Simulation summary

* Er3GaS6 in Cmc21, no. 36: r²SCAN (remark: 4f moments left out) net magnetic moment μ 0.00 Bohr magnetons per atom
* Sc3PtGa2AlGe2 in Amm2, no. 38: r²SCAN reflectivity (450 nm) 51 %, reflectivity (550 nm) 52 %, reflectivity (633 nm) 50 %, reflectivity (650 nm) 49 %
* Rb2NpCl2F4 in C2/m, no. 12: HSE calculated electronic band gap 4.07 eV
* Ag2InScO4 in P-3m1, no. 164: MACE-MPA-0+D3(BJ) (machine-learned potential) frequency of the lowest Γ-point optical mode (negative values denote imaginary frequencies) 25.99 1/cm
* Sr(BH4)2 in Pbcn, no. 60, free holes: r2SCAN+SOC largest ratio of power factor to scattering time at 300 K with a thermopower of at least 100 μV/K in magnitude 7.8 ×10¹⁰ W/(m K² s)
* CaNi2Si2 in P4/nmm: r²SCAN ratio of absorption cross-section to particle volume for a small sphere suspended in water at wavelengths of 400 to 700 nm 28 μm²/μm³, ratio of absorption cross-section to particle volume for a small sphere suspended in water at wavelengths of 700 to 1350 nm 5.6 μm²/μm³
* CsNa2Sb in Fm-3m, no. 225: GGA-PBEsol C44 7.40 GPa, Poisson's ratio (Voigt–Reuss–Hill average) 0.283, polycrystalline longitudinal sound velocity 2.872 km s⁻¹, transverse acoustic velocity vT in polycrystalline form 1.580 km s⁻¹, Debye temperature from elastic wave velocities 165.4 K
* Cs2Sr2NpO6 in C2/m, no. 12: r²SCAN splitting between the top valence band and the next same-spin band 0.91 eV, energy separation between the spin-up and spin-down valence-band maxima 0.82 eV
* Sc2SnO5 in C2/c: HSE calculated electronic band gap 4.23 eV
* ZrW2 contact to GaN(0001): r²SCAN interface energy E_int -1.83 J/m2
* 3C-SiC in F-43m, +0.5% biaxial strain in the (111) plane: CAM-B3LYP mean atomic volume 10.4 Å^3/atom [expt.: unstrained SiC (F-43m): volume = 10.35 Å³/atom (diffraction)]
* P42/nmc ZrO2(001) on Pnnm RuP2(101): r2SCAN+rVV10 with HSE06 band edges valence band offset ΔEv (positive if lower in RuP2) -3.68 eV, conduction band offset ΔEc (positive if lower in RuP2) 0.97 eV
* AuGeSe in Pca21, no. 29: r²SCAN worst-axis ρ0λ 30.1 ×10⁻¹⁶ Ω m²
* TmPS in Pnma, no. 62, evaluated at temperature T = 600 K: r²SCAN median phonon group velocity (heat-carrying modes, minimum-κ direction) 1.8 km s⁻¹, median lifetime of the phonons responsible for heat conduction along the hardest heat-flow direction 9.4 ps
* Sr2CuGeSi2 in Fmmm, no. 69: r²SCAN ⟨q_Bader⟩(Sr) 1.38 e, ⟨q_Bader⟩(Cu) -0.47 e, ⟨q_Bader⟩(Ge) -0.99 e, ⟨q_Bader⟩(Si) -0.65 e
* RbBrCl6 in C2/m: r²SCAN r2SCAN band gap without spin-orbit coupling 2.13 eV
* Zr3Si2 in P4/mbm: r²SCAN Fermi-level density of states 0.76 per eV per atom
* Cu3NbS3Se in R3m, no. 160, neutral sulfur vacancy (VS), 32-atom simulation cell, with respect to the elemental phases: r²SCAN formation enthalpy 4.18 eV
* K6InS4 in P63mc, no. 186: r2SCAN+rVV10 lightness in the CIE L*a*b* color space 31, a* value 0.00, b* value -9, C*ab 9
* Ca2MgTe2S in Immm: optB88-vdW formation energy from the elements -1.66 eV/atom
* V3PO7 in R3m: HSE net magnetic moment μ 0.55 Bohr magnetons per atom
* RhGa2Sn in Cmcm, no. 63: r²SCAN shear modulus μ 41.0 GPa, Young modulus 110 GPa, Poisson ratio (ν) 0.34, crystallographic density Dx 8.54 g/cm3, B 109 GPa, universal anisotropy factor AU 1.2
* InCrSbO6 in P42nm: r2SCAN+U In c-axis RMS displacement at 298 K 0.054 Å, rms displacement of In perpendicular to c at 298 K 0.067 Å, Cr c-axis RMS displacement at 298 K 0.051 Å, rms displacement of Cr perpendicular to c at 298 K 0.059 Å, Sb c-axis RMS displacement at 298 K 0.049 Å, rms displacement of Sb perpendicular to c at 298 K 0.056 Å
* PtNb2S6 in P1, no. 1: r2SCAN+D3(BJ) crystallographic density Dx 5.440 g/cm3, mean nearest-neighbor separation 2.380 Å, a-axis lattice constant 6.742 Å, b 6.773 Å, lattice parameter c 8.961 Å